First-principles data

r2SCAN predicts that tetragonal ordered BaGa₁.₅Al₂.₅ (space group P4̄m2) has a Ga–Al nearest-neighbor distance of 2.65 Å, a first-neighbor distance r(Ga–Ga) of 2.68 Å, a first-neighbor distance r(Al–Al) of 2.72 Å and a Ba–Ga nearest-neighbor distance of 3.47 Å.
a hybrid's calculation of manganese's light (HSE06 ΔSCF on r2SCAN+U's structure, scaled to measurement) predicts that clinopyroxene zinc metasilicate (space group C2/c) has an E_em(Mn²⁺) of 1.833 eV.
r2SCAN+rVV10 gives orthorhombic Br5 K2 Pr1 (space group Pnma) a 3p orbital population per K atom (occupied states) of 6.0, an occupied K 3p band centre relative to the VBM of -11.70 eV, a 5d orbital population per Pr atom (occupied states) of 1.7, a 4p orbital population per Br atom (occupied states) of 5.5 and an occupied Br 4p band centre relative to the VBM of -1.12 eV.
r2SCAN, of the electrons alone, at long wavelengths gives hexagonal Bi1 Br1 Hg3 S3 Se1 (space group P6₃mc) a refr. index of 2.767 and a birefringence of 0.338.
r2SCAN with HSE06 band edges gives F substituting for O (F_O) in orthorhombic carnegieite NaAlSiO₄ (Wyckoff position 4a (-0.01, 0.62, 0.71)) (remark: further charges may be stable) a ZPL position for hole capture by a center of charge -1 of 4.97 eV, a Franck–Condon relaxation energy on hole trapping by the -1 charge state of 2.69 eV, an average vibrational quantum for hole capture by a center of charge -1 of 57 meV, a crossing-point barrier for nonradiative multiphonon hole capture by the center in charge state -1 of 0.48 eV, a free-to-bound emission peak (radiative hole capture, initial q = -1) of 2.28 eV and an emission FWHM at room temperature for hole capture in charge state -1 of 1.03 eV.
r2SCAN with HSE06 band edges gives Ge vacancy in BaGe4O9 (space group P321) (site 6g at 0.15 0.66 0.59) a charge-state transition level (0/+1) referenced to the VBM of 2.24 eV, a charge-state transition level (0/+1) under the CBM of 2.96 eV, a charge-state transition level (-2/0) referenced to the VBM of 2.96 eV and a charge-state transition level (-2/0) under the CBM of 2.24 eV.
r2SCAN gives monoclinic Au2 Ca8 N3 (space group C2/m) an elastic tensor component C44 of 24.8 GPa, an elastic tensor component C55 of 26.6 GPa, an elastic tensor component C66 of 2.3 GPa, an elastic tensor component C15 of 5.6 GPa, an elastic tensor component C25 of 0.1 GPa and an elastic tensor component C35 of -5.7 GPa.
r2SCAN+U predicts that AgCuFeF6 (space group C2/c) (at 300 K) has a lattice thermal conductivity κ_L in the a direction of 1.3 W/m·K, a κ_ph ∥ b of 1.4 W/m·K and a κ_ph ∥ c of 0.77 W/m·K.